Within PET-OMat-S (machine-learned potential), tetragonal Ga3AlSb4 (#115) is found to have a cell volume per atom of 30 A^3/atom.

Within LDA+U, tetragonal Sr2ZrTiO6 (#123) is found to have a cell volume per atom of 13 A^3/atom.

Within r2SCAN, MgSc2ZrN4 (I-42m) is found to have a cell volume per atom of 14 A^3/atom.

Within PET-MAD-S 1.6 (machine-learned potential), orthorhombic Mg5Au3 (#65) is found to have a cell volume per atom of 18 A^3/atom.

As measured, CaAlO(BO3) (Ccc2) has a volume of 12.89 Å³/atom (diffraction). Within r2SCAN, orthorhombic CaAlO(BO3) (#37) is found to have a cell volume per atom of 13 A^3/atom.

Within r2SCAN+D4, tetragonal InSb2O4Br (#123) is found to have a cell volume per atom of 16 A^3/atom.

HgMnH6 (C2/m) was studied in rev-vdW-DF2, where its cell volume per atom equals 10 A^3/atom.

Al4Bi3As (P-43m) was studied in r2SCAN+rVV10, where its cell volume per atom equals 29 A^3/atom.